Simulation summary

We ran r²SCAN+rVV10 on cubic Cs2Ge2Te5 (P213, cubic) and found that its K0 is 11 GPa.
When hexagonal CuHoPb(10-12) surface (P63mc, hexagonal) (outermost layer a half layer of Cu, subsurface Pb) is calculated with r2SCAN, the workfunction is 3.60 eV.
When cubic MgSe2(100) on a monoclinic HfO2(11-1) substrate is calculated with r²SCAN+rVV10, the separation work is 0.705 J m-2, the d_min (film–substrate) is 2.03 Å and the interfacial dipole is 0.451 eV.
We ran HSE06 on wurtzite-stannite CdCu2Se4Si and found that its computed minimum direct energy gap is 1.62 eV and its computed band-gap energy (incl. SOC) is 1.57 eV.
We ran r²SCANh on MgBe7Sn8As16 (I-4) and found that its magnetic moment is 0.00 Bohr magnetons per atom.
When a V_Br[0] center in rock-salt BrRb (charge state 0, unpaired electrons: 1) is calculated with HSE06 (remark: this method missed its lab check), the E_f (μ = 1/2 E(Br2), free molecule) is 4.26 eV.
We ran r²SCAN+U on orthorhombic GdO3V (Pnma, orthorhombic) and found that its pressure coefficient of the highest-frequency mode is 4.6 cm-1/GPa, its −d ln ω_max/d ln V is 1.36, its lowest mode Grüneisen parameter γi, excluding modes below 50 cm-1 is 0.62 and its B is 195 GPa.
We ran r2SCAN on orthorhombic Pt2SnTi (Cmcm, orthorhombic) and found that its number of electrons in occupied 5d states per Pt atom is 9.0, its band center ε_5d − EF of occupied Pt states is -3.94 eV, its number of electrons in occupied 3d states per Ti atom is 2.7, its band center ε_3d − EF of occupied Ti states is -2.74 eV, its number of electrons in occupied 5s states per Sn atom is 1.5 and its band center ε_5s − EF of occupied Sn states is -7.82 eV.
When orthorhombic Ba3CrO6 (Cmc21, orthorhombic) is calculated with HSE06 + SOC (remark: The electrons are so heavy that they may hop rather than move in bands, which the calculation assumes), the Seebeck coefficient at zero doping and T = 900 K is 912 μV K⁻¹.
When orthorhombic Ba3F10Zr (Cmcm, orthorhombic) is calculated with r2SCAN, the energy above the convex hull is 3 meV atom⁻¹, the cohesion energy is 5.68 eV per atom and the crystal density is 5.17 g/cm3.
We ran r²SCAN+U on monoclinic Co3Mn5O16 (Cm, monoclinic) and found that its atomic volume is 9.8 Å³ per atom.
We ran r2SCAN on AuCu3-type Ge3U and found that its computed bandgap energy is 0.00 eV. Experiment gives it a band gap of 0 eV (a metal, no gap).
When a Cl_O center in tetragonal CaGeO3 (I41/a, tetragonal) (Wyckoff position 16f (0.07, 0.33, 0.03), at the chemical potential limit most favorable to the defect) is calculated with r²SCAN with HSE06 band edges, the formation energy E_f of the defect with charge -1 for a Fermi level at the top of the valence band is 7.65 eV.
We ran r2SCAN on trigonal NaO6TeV (P-31c, trigonal) and found that its mn* parallel to the (001) plane is 0.79 m0.
We ran r²SCAN+rVV10 on tetragonal Br5Cs2FTc (I4mm, tetragonal) and found that its valence-band separation Ev1 − Ev2 within the VBM spin channel is 0.00 eV.
When hexagonal AgBiSr (P63/mmc, hexagonal) is calculated with r²SCAN+rVV10, the reflectivity (450 nm) is 55 %, the reflectivity (550 nm) is 58 %, the reflectivity (633 nm) is 48 % and the reflectivity (650 nm) is 46 %.
We ran HSE06 on the 3d5/2 core orbital of selenium in orthorhombic O4SeSiSm2 (Pbcm, orthorhombic) and found that its binding energy below the valence band edge is 52.02 eV.
When a Cd_S center in rock-salt CdS (Fm-3m, cubic) (in the growth regime where the defect forms most readily) is calculated with r²SCAN with HSE06 band edges, the midgap formation energy is -0.15 eV.
We ran r2SCAN on monoclinic C3Ge3Nb2V4 (C2/c, monoclinic) and found that its plasma frequency ωp is 3.36 eV, its rms band velocity at the Fermi level is 3.26 ×10⁵ m/s, its λ × ρ0 is 15.8 ×10⁻¹⁶ Ω m², its minimum plasma energy ħω_p is 2.78 eV, its largest intraband plasma frequency is 3.62 eV and its ρ × λ (best axis) is 13.8 ×10⁻¹⁶ Ω m².
We ran r2SCAN on hexagonal CaPt4Sn2Y (P-6m2, hexagonal) and found that its C11 is 202 GPa, its C12 is 117 GPa, its C13 is 68.8 GPa, its C33 is 146 GPa and its C44 is 47.0 GPa.
When rhombohedral S4Se2Sn3 (R3, rhombohedral) is calculated with HSE06+D3, the computed direct band gap is 2.188 eV.
We ran PBEsol on monoclinic ordered BaSe0.5S2.5 (C2, monoclinic) and found that its atomic volume is 27.6 Å³ per atom.
We ran r²SCAN+rVV10 with HSE06 band edges on face-centered cubic Al(100) deposited on orthorhombic Sb2S3(100) (remark: this method failed a lab check: a barrier's change between two metals on one substrate) and found that its barrier height ΦBn is 0.45 eV and its barrier height ΦBp is 1.34 eV.
When hexagonal Ge5Y3 (P-62c, hexagonal) is calculated with r2SCAN, the K0 is 82 GPa.